Computed values

r2SCAN run on Ca₄Sb₆O₁₉ (I23) finished: K/G = 2.26, vl = 5.92 km s⁻¹, shear sound velocity = 3.13 km s⁻¹, Debye velocity = 3.49 km s⁻¹, Debye characteristic temperature = 436 K, lower limit of lattice thermal conductivity = 1.2 W/m·K
r2SCAN run on Er(HSO₄)₃-II finished: K/G = 1.23, vl = 4.10 km s⁻¹, shear sound velocity = 2.57 km s⁻¹, Debye velocity = 2.83 km s⁻¹, Debye characteristic temperature = 373 K, lower limit of lattice thermal conductivity = 1.0 W/m·K
r2SCAN run on Th₆Cd₂₃ (Fm-3m) (remark: metallic, and in good metals electrons carry most of the heat) finished: K/G = 2.19, vl = 3.48 km s⁻¹, shear sound velocity = 1.85 km s⁻¹, Debye velocity = 2.07 km s⁻¹, Debye characteristic temperature = 215 K, lower limit of lattice thermal conductivity = 0.48 W/m·K
r2SCAN+U run on LaCuZnFeO6 (Pc) finished: K/G = 3.02, vl = 5.43 km s⁻¹, shear sound velocity = 2.60 km s⁻¹, Debye velocity = 2.92 km s⁻¹, Debye characteristic temperature = 390 K, lower limit of lattice thermal conductivity = 1.2 W/m·K
r2SCAN+rVV10 run on BaBiCuSe₃ (P2₁/m) finished: K/G = 1.85, vl = 3.49 km s⁻¹, shear sound velocity = 1.95 km s⁻¹, Debye velocity = 2.18 km s⁻¹, Debye characteristic temperature = 214 K, lower limit of lattice thermal conductivity = 0.45 W/m·K
r2SCAN+rVV10 run on dibismuth tritelluride (Bi₂Te₃) (R3m) finished: K/G = 1.83, vl = 2.57 km s⁻¹, shear sound velocity = 1.44 km s⁻¹, Debye velocity = 1.61 km s⁻¹, Debye characteristic temperature = 146 K, lower limit of lattice thermal conductivity = 0.28 W/m·K [observed: Bi2Te3 (R-3m): longitudinal speed of sound 2.8 km/s (polycrystal, 300 K, resonant ultrasound), transverse speed of sound 1.55 km/s (polycrystal, 300 K, resonant ultrasound), mean speed of sound 1.778 km/s (continuous-wave resonance); Bi2Te3 (rhombohedral, R-3m): Debye temperature 155 K]
r2SCAN run on MnRhIr3 (Cm) (remark: metallic, and in good metals electrons carry most of the heat) finished: K/G = 1.63, vl = 5.39 km s⁻¹, shear sound velocity = 3.13 km s⁻¹, Debye velocity = 3.47 km s⁻¹, Debye characteristic temperature = 429 K, lower limit of lattice thermal conductivity = 1.1 W/m·K
r2SCAN run on Y₂Mo₃Si₄ (P2₁/c) (remark: metallic, and in good metals electrons carry most of the heat) finished: K/G = 1.55, vl = 6.92 km s⁻¹, shear sound velocity = 4.07 km s⁻¹, Debye velocity = 4.51 km s⁻¹, Debye characteristic temperature = 525 K, lower limit of lattice thermal conductivity = 1.3 W/m·K
r2SCAN+rVV10 run on CaInSe2 (P4/mmm) (remark: metallic, and in good metals electrons carry most of the heat) finished: K/G = 2.34, vl = 4.17 km s⁻¹, shear sound velocity = 2.17 km s⁻¹, Debye velocity = 2.43 km s⁻¹, Debye characteristic temperature = 246 K, lower limit of lattice thermal conductivity = 0.55 W/m·K
r2SCAN run on V₆CrCo (Cmmm) (remark: metallic, and in good metals electrons carry most of the heat) finished: K/G = 3.57, vl = 6.27 km s⁻¹, shear sound velocity = 2.83 km s⁻¹, Debye velocity = 3.19 km s⁻¹, Debye characteristic temperature = 410 K, lower limit of lattice thermal conductivity = 1.2 W/m·K
r2SCAN run on HfNb₄Mo₅ (P4/mmm) (remark: metallic, and in good metals electrons carry most of the heat) finished: K/G = 3.41, vl = 5.36 km s⁻¹, shear sound velocity = 2.46 km s⁻¹, Debye velocity = 2.78 km s⁻¹, Debye characteristic temperature = 322 K, lower limit of lattice thermal conductivity = 0.87 W/m·K
r2SCAN run on Hf2Pd2Au (Cmcm) (remark: metallic, and in good metals electrons carry most of the heat) finished: K/G = 2.86, vl = 4.10 km s⁻¹, shear sound velocity = 2.00 km s⁻¹, Debye velocity = 2.25 km s⁻¹, Debye characteristic temperature = 256 K, lower limit of lattice thermal conductivity = 0.66 W/m·K
r2SCAN run on Cr₇Mn (R-3m) (remark: metallic, and in good metals electrons carry most of the heat) finished: K/G = 0.75, vl = 5.85 km s⁻¹, shear sound velocity = 4.05 km s⁻¹, Debye velocity = 4.41 km s⁻¹, Debye characteristic temperature = 555 K, lower limit of lattice thermal conductivity = 1.4 W/m·K
r2SCAN run on CaRuO₄ (I4₁/amd) finished: K/G = 3.02, vl = 5.36 km s⁻¹, shear sound velocity = 2.57 km s⁻¹, Debye velocity = 2.89 km s⁻¹, Debye characteristic temperature = 351 K, lower limit of lattice thermal conductivity = 0.97 W/m·K
r2SCAN run on Mn2Rh3Si (Cmmm) (remark: metallic, and in good metals electrons carry most of the heat) finished: K/G = 2.08, vl = 5.98 km s⁻¹, shear sound velocity = 3.24 km s⁻¹, Debye velocity = 3.61 km s⁻¹, Debye characteristic temperature = 451 K, lower limit of lattice thermal conductivity = 1.2 W/m·K
r2SCAN+rVV10 run on In2SnSe4 (C2/m) finished: K/G = 2.21, vl = 3.58 km s⁻¹, shear sound velocity = 1.90 km s⁻¹, Debye velocity = 2.13 km s⁻¹, Debye characteristic temperature = 211 K, lower limit of lattice thermal conductivity = 0.46 W/m·K
r2SCAN+U run on FeScIrO₆ (P-31c) finished: K/G = 2.06, vl = 6.68 km s⁻¹, shear sound velocity = 3.63 km s⁻¹, Debye velocity = 4.05 km s⁻¹, Debye characteristic temperature = 544 K, lower limit of lattice thermal conductivity = 1.6 W/m·K
r2SCAN run on Sc₂Pt₃Si₂ (Pbam) (remark: metallic, and in good metals electrons carry most of the heat) finished: K/G = 1.82, vl = 5.35 km s⁻¹, shear sound velocity = 3.01 km s⁻¹, Debye velocity = 3.35 km s⁻¹, Debye characteristic temperature = 396 K, lower limit of lattice thermal conductivity = 1.0 W/m·K
r2SCAN run on ErCu(TeO₃)₂Br (P2₁/c) finished: K/G = 1.74, vl = 3.99 km s⁻¹, shear sound velocity = 2.28 km s⁻¹, Debye velocity = 2.53 km s⁻¹, Debye characteristic temperature = 294 K, lower limit of lattice thermal conductivity = 0.73 W/m·K
r2SCAN+rVV10 run on La₅GaTe₄ (I4/m) (remark: metallic, and in good metals electrons carry most of the heat) finished: K/G = 1.89, vl = 3.92 km s⁻¹, shear sound velocity = 2.18 km s⁻¹, Debye velocity = 2.43 km s⁻¹, Debye characteristic temperature = 225 K, lower limit of lattice thermal conductivity = 0.44 W/m·K
r2SCAN run on Sc₂FeIn₈ (P4/mmm) (remark: metallic, and in good metals electrons carry most of the heat) finished: K/G = 2.22, vl = 3.81 km s⁻¹, shear sound velocity = 2.02 km s⁻¹, Debye velocity = 2.26 km s⁻¹, Debye characteristic temperature = 240 K, lower limit of lattice thermal conductivity = 0.56 W/m·K
r2SCAN run on ZrNb₅C₆ (C2/m) (remark: metallic, and in good metals electrons carry most of the heat) finished: K/G = 1.44, vl = 8.72 km s⁻¹, shear sound velocity = 5.24 km s⁻¹, Debye velocity = 5.79 km s⁻¹, Debye characteristic temperature = 764 K, lower limit of lattice thermal conductivity = 2.1 W/m·K
r2SCAN run on Ga2SnF8 (P-3m1) finished: K/G = 4.20, vl = 4.61 km s⁻¹, shear sound velocity = 1.96 km s⁻¹, Debye velocity = 2.22 km s⁻¹, Debye characteristic temperature = 272 K, lower limit of lattice thermal conductivity = 0.81 W/m·K
r2SCAN+rVV10 run on Mg(XeF2)2(AsF6)2 (Pbam) finished: K/G = 1.78, vl = 2.74 km s⁻¹, shear sound velocity = 1.56 km s⁻¹, Debye velocity = 1.73 km s⁻¹, Debye characteristic temperature = 205 K, lower limit of lattice thermal conductivity = 0.52 W/m·K